Task: estimate the r2SCAN+D4 result for Ge2Te3I4 (P-3m1).
Answer: V/N 35.6 A^3/atom

Q: What does DFT-r2SCAN give for Na3InCl4 (R3m)?
A: The V/N is 25.4 A^3/atom.

Q: What does DFT (LDA) give for Li2AuSn (F-43m)?
A: The V/N is 16.2 A^3/atom.
In experiments on it, the volume is 16.68 Å³/atom (diffraction).

Q: What does DFT-r2SCAN give for KSrYF6 (P-6)?
A: The V/N is 13.9 A^3/atom.

Q: What does DFT-r2SCAN give for ZrS (zirconium monosulfide) (P4/nmm)?
A: The V/N is 18.0 A^3/atom.
In the lab, ZrS (P4/nmm) shows a volume of 19.88 Å³/atom (diffraction).

Task: estimate the rev-vdW-DF2 result for CaCN2 (calcium carbodiimide) (R-3m).
Answer: V/N 14.4 A^3/atom
In the lab, CaCN2 (R-3m) shows a volume of 14.54 Å³/atom (diffraction).

Task: estimate the r2SCAN+rVV10 result for LaAuO (P213).
Answer: V/N 21.8 A^3/atom

Task: estimate the r2SCAN+rVV10 result for Cs2PdBr4F2 (I4/mmm).
Answer: V/N 30.0 A^3/atom

Task: estimate the r2SCAN+U result for LaCrO3 (R-3c).
Answer: V/N 11.8 A^3/atom
As measured, it has a volume of 11.79 Å³/atom (diffraction).

Q: What does PET-OMAD-S (machine-learned potential) give for NbVFe2Sb2 (P-4m2)?
A: The V/N is 16.4 A^3/atom.

Task: estimate the PBE+D3(BJ) result for AlB6N6As (Fmm2).
Answer: V/N 10.8 A^3/atom

Task: estimate the DFT (LDA) result for BeZnSe2 (P-4m2).
Answer: V/N 19.0 A^3/atom

Task: estimate the DFT-PBEsol result for Hf3Zr3N (R3).
Answer: V/N 19.4 A^3/atom

Q: What does DFT-r2SCAN give for Mo (Im-3m)?
A: The V/N is 15.7 A^3/atom.
Measurements on Mo (Im-3m) find a volume of 15.59 Å³/atom (diffraction).

Task: estimate the DFT-r2SCAN result for Ta2Mo (P-3m1).
Answer: V/N 17.2 A^3/atom

Task: estimate the DFT-r2SCAN result for A-site-ordered perovskite DyCu3Mn4O12.
Answer: V/N 9.4 A^3/atom

Q: What does r2SCAN+rVV10 give for Cs2Zn(SeO3)2 (R-3m)?
A: The V/N is 17.1 A^3/atom.

Task: estimate the DFT-r2SCAN result for Li2YPt2As2 (R-3m).
Answer: V/N 17.9 A^3/atom

Task: estimate the DFT-r2SCAN result for AcCdInO4 (P21/c).
Answer: V/N 14.7 A^3/atom

Task: estimate the DFT-r2SCAN result for Li3CuTe2 (I-42d).
Answer: V/N 21.4 A^3/atom

Task: estimate the DFT-r2SCAN result for Heusler ZrCu2Al.
Answer: V/N 14.9 A^3/atom

Q: What does DFT-PBE give for delafossite AgRhO2?
A: The V/N is 13.2 A^3/atom.

Task: estimate the r2SCAN+rVV10 result for Bi2Ge3Te6 (R-3m).
Answer: V/N 30.2 A^3/atom
Measurements on Bi2Ge3Te6 (R3m) find a volume of 28.37 Å³/atom (diffraction).

Q: What does DFT-r2SCAN give for LaAlSn (P3m1)?
A: The V/N is 27.2 A^3/atom.